1. Ca2ScMoO6 in C2/m, monoclinic: r²SCAN+U stiffness coefficient c46 -9.0 GPa
2. trigonal HfS2 (0001)/rhombohedral MoS2 (0001): r²SCAN+rVV10 with HSE06 band edges band offset VBM(film) − VBM(substrate) -1.12 eV, band offset CBM(film) − CBM(substrate) -0.69 eV
3. C5H9N5S in P2_1/c, monoclinic: r²SCAN+rVV10 enthalpy of formation -0.14 eV per atom
4. double perovskite Ba2DySbO6: DFT (r2SCAN) (remark: 4f levels left out) energy above the convex hull 0.0 meV per atom, density 7.25 g/cc, DFT+SOC formation energy -2.956 eV per atom; vs experiment: density 7.259 g/cm³ (cubic)
5. BaHgSnS4 in Ama2, orthorhombic: r²SCAN+rVV10 splitting of the top two valence bands 0.00 eV
6. CsRbTe2 in Pmc2_1, orthorhombic: r²SCAN+D3(BJ) relative permittivity εr (electronic contribution, averaged over directions) 4.935, n_avg (long-wavelength limit, mean over directions) 2.221
7. LaCu2Au in Cmcm, orthorhombic: DFT (r2SCAN) Cu–Cu nearest-neighbor distance 2.45 Å, nearest-neighbour bond length d(Cu–Au) 2.71 Å, nearest-neighbour bond length d(La–Au) 3.06 Å
8. GeTa3(PO4)6 in R3: DFT (r2SCAN) net spin magnetisation including spin-orbit coupling 0.92 μB per formula unit
9. ZrS in P4/nmm, -0.8% biaxial strain in the (110) plane: DFT (r2SCAN) a-axis lattice constant 3.591 Å, cell parameter along the c axis 5.510 Å, density 5.764 g/cc, mean nearest-neighbor separation 2.600 Å, min. Zr–1NN distance 2.600 Å, first-shell Zr bond distance (max.) 2.833 Å; vs experiment: unstrained ZrS (P4/nmm): a = 3.55, c = 6.31 Å (diffraction)
10. AgHgTeCl in Pbam, orthorhombic: strained cells' levels (r²SCAN, without spin-orbit coupling) deformation potential E_def of the valence band 3.1 eV
11. CaCuZn in Pnma, orthorhombic: DFT (r2SCAN) volume 19.4 A^3/atom
12. RbMgBO3 in P213: DFT (r2SCAN) (remark: without LO-TO splitting) highest phonon wavenumber at q = 0 (without LO–TO splitting) 1336 1/cm
13. CaGa5 in Immm: DFT (r2SCAN) bandwidth of hyperbolic dispersion 0.00 eV, mean imaginary part of the interband dielectric function from 800 to 2500 nm 54
14. V3Sn in Pm-3n: DFT (r2SCAN) mean onsite force constant of the vanadium atoms 139 N/m, mean onsite force constant of the tin atoms 200 N/m
15. CdIn2GeN4 in I-42m, tetragonal: hybrid DFT (HSE06) computed VBM–CBM gap 1.23 eV
16. La2Ni8SiGe in Immm, orthorhombic: PBEsol+DMFT largest local d moment surviving at long times in the paramagnet 0.078 μB, maximum equal-time d-shell moment 1.012 μB, ratio of the quasiparticle effective mass to the band mass 1.344
17. U2PuO6 in Immm: hybrid DFT (HSE06) computed VBM–CBM gap 0.90 eV
18. MgZn3O4 in Pmn2_1, orthorhombic: DFT (r2SCAN) enthalpy of formation -1.95 eV per atom
19. Fr2UBr6 in Fm-3m, cubic: hybrid DFT (HSE06) max. abs. magnetic moment per U atom (within atomic spheres) 1.94 μB
20. TiMoRu2 in P4/mmm, tetragonal, +1.6% biaxial strain in the (100) plane: DFT (LDA) avg. Fermi velocity vF 4.177 10⁵ m/s
21. Hf3OsAu2Al in Cmcm, orthorhombic: DFT (r2SCAN) density 15.04 g/cc, E_compound − E_competing phases 203 meV per atom, cohesive energy (E_coh) 5.83 eV per atom, density of states at the Fermi level 0.78 per eV per atom
22. CsBaSb in P63/mmc: r²SCAN+rVV10 density of states effective mass for electrons 0.49 m_e, conduction band effective density of states Nc at room temperature 8.5e+18 per cm³, energy separation to the next conduction band 0.22 eV, effective hole mass 0.21 m_e, effective hole mass for density of states calculations 0.22 m_e, effective density of states in the valence band at room temperature 2.6e+18 per cm³
23. In3Al2P4Sb in Imm2, orthorhombic, +1.6% uniaxial strain along [100]: DFT (r2SCAN) lowest Γ-point phonon frequency excluding acoustic modes (imaginary reported as negative) 47.03 1/cm
24. CrSnMoO6 in P4_2nm, tetragonal: hybrid DFT (HSE06) optical dielectric constant 5.53, index of refraction 2.35, optical anisotropy Δn 0.145, R (below Eg) 0.162, electronic part of the polarisability (αel) 14.3 Å³ per formula unit